According to LDA, a neutral F interstitial in spinel ZnIn2O4 [Fd-3m] (28-atom cell) (remark: doubtful) has a calculated max. energy gap near E_F of 1.125 eV.
According to LDA, B1 Pb1 Ti3 [Pm-3m] has a density of electronic states g(E) within roughly 0.2 eV on either side of the Fermi level of 0.734 states/eV per atom.
According to B3LYP-D3(BJ), Si(tert-butyl)2(OMe)2 at a process temperature of 280 °C has a transition state energy E_TS on the oxide surface of 0.96 eV and an oxide-surface reaction energy of -0.44 eV.
According to r2SCAN, Fe1 La1 O6 Sr1 Tc1 [Pc] has a density of 6.43 g/cm^3 and an atomization energy per atom of 5.97 eV per atom.
According to r2SCAN, the magnesium iridium hydride Mg3Ir2H5 [Cm] has an average volume per atom of 10.0 A^3/atom.
According to r2SCAN, the potassium magnesium tin oxide K2MgSnO4 [P2/m] has a total magnetic moment per atom of 0.00 μB per atom.
According to HSE06, Cs2AgI [R-3m] has a total magnetic moment per atom of 0.00 μB per atom.
At the r2SCAN level, the Au-Ag-In compound AuAg2In [P-3m1] shows a frequency of the lowest Γ-point optical mode (negative values denote imaginary frequencies) of 46.66 cm-1, an ab-plane electron-phonon resistivity at 300 K of 7.005 micro-ohm cm, a phonon-limited electrical resistivity ρ_c at 300 K of 8.859 micro-ohm cm, an electron-phonon coupling strength λ of 0.421 and a conduction-electron mean free path at 300 K of 13.31 nm.
At the HSE06 level, the barium iron hafnium oxide Ba4Fe3HfO12 [Cm] shows a largest local moment of 3.18 μ_B and a saturation magnetic polarisation J_s of 0.00 T.
According to r²SCAN+rVV10, Cs1 Mg1 Po3 [Cmcm] has a minimum ħω_p over polarizations of 0.32 eV, a flat-surface absorptance averaged over the solar spectrum of 38 %, a plasmonic figure of merit −ε′/ε″ at 555 nm of 1.05, a spectral reflectance at 555 nm of 65 %, a daylight transmittance at a film thickness of 10 nm of 75 % and a ΔR between polarizations at 555 nm of 61 points.
According to HSE06, C5 La2 Na4 O15 [Cmc2_1] has an E_form of -2.14 eV per atom.
According to r2SCAN, RbHTeO3 [P1] has an E_form of -1.32 eV per atom.
According to rev-vdW-DF2, the lithium erbium sulfide LiErS2 [R-3m] has a density of 5.01 g/cm^3.
At the Boltzmann equation in PET-MAD, on a structure that the potential relaxed and DFT didn't level, the lithium zinc titanium oxide Li2ZnTiO4 [I-4] (temperature: 300) shows an average lattice thermal conductivity at 300 K from the Boltzmann transport equation with a machine-learned potential of 11.85 W m⁻¹ K⁻¹, a lattice contribution to the thermal conductivity at 300 K, maximum over all directions (Boltzmann transport, machine-learnt potential) of 12.91 W m⁻¹ K⁻¹, a phonon thermal conductivity κ_ph in the direction where it is lowest, from the Boltzmann equation with an ML potential at 300 K of 11.33 W m⁻¹ K⁻¹, a κ_ph anisotropy ratio (max/min, 300 K, MLFF + BTE) of 1.14, a directionally averaged lattice thermal conductivity κ_L of the isotopically pure crystal at 300 K from the phonon BTE with an ML potential of 12.34 W m⁻¹ K⁻¹ and a mean frequency-normalised phonon linewidth at 300 K from MLIP-based Boltzmann transport of 1.2 %.
According to r2SCAN, potassium tantalate [Pm-3m] ((001) in-plane biaxial strain of -3.6%) has an average volume per atom of 12.0 A^3/atom. Experimentally, unstrained KTaO3 (Pm-3m) has a volume of 12.69 Å³/atom (298 K, diffraction).
At the rev-vdW-DF2 level, the sodium zinc phosphide NaZnP [P6_3/mmc] shows a density of 3.30 g/cm^3 and an E_compound − E_competing phases of -93 meV per atom.
According to PBE force theorem, Monte Carlo, the barium manganese nitride BaMn2N2 [I4/mmm] (transition: Néel) has an antiferromagnetic ordering temperature T_N (force theorem) of 905 K.
At the r²SCAN+rVV10 level, ordered K0.25Na0.75Br [Pm-3m] shows an average volume per atom of 28.2 A^3/atom.
At the HSE06 level, NiAs-type manganese selenide shows a calculated band gap E_g of 2.21 eV. In experiments on MnSe (NaCl type, Fm-3m), the band gap is 2.5 eV.
At the r²SCAN+D4 level, Cl5 H9 Si4 [P1] shows a density of 1.44 g/cm^3.
At the r2SCAN level, silicon disulfide [C2] shows an E_form of -0.72 eV per atom. Experimentally, SiS2 (Ibam) has a formation enthalpy of -250 kJ/mol (298 K, thermochemical tables).
At the PBE+D3(BJ) level, the Mg-Tl-Pb compound Mg10TlPb [C2] shows a density of electronic states g(E) within roughly 0.4 eV on either side of the Fermi level of 0.375 states/eV per atom.
At the LDA level, GaBP2 [P3m1] (+3.6% biaxial strain in the (0001) plane, other dimensions held) shows a hole effective mass (harmonic mean over directions) of 0.304 m₀, an energy difference ΔE with respect to the unstrained lattice of 31.58 meV per atom and an average in-plane stress (σ_xx + σ_yy)/2 (tensile > 0) of 8.492 GPa.
According to PET-MAD-S 1.6 (machine-learned potential), zinc-blende beryllium telluride ((001) in-plane biaxial strain of -1.6%) has an energy difference ΔE with respect to the unstrained lattice of 3.450 meV per atom and an average in-plane stress (σ_xx + σ_yy)/2 (tensile > 0) of -1.607 GPa.